| crystal | space group | functional | result | experiment |
|---|---|---|---|---|
| LiCuMn3Se4 | Pccm | r2SCAN | net magnetic moment μ 0.00 μB/atom | - |
| B2 RuGa | Pm-3m | PBEsol | enthalpy of formation -0.30 eV atom⁻¹ | formation enthalpy -70.8 kJ/mol, or -0.367 eV per atom (by direct synthesis calorimetry) |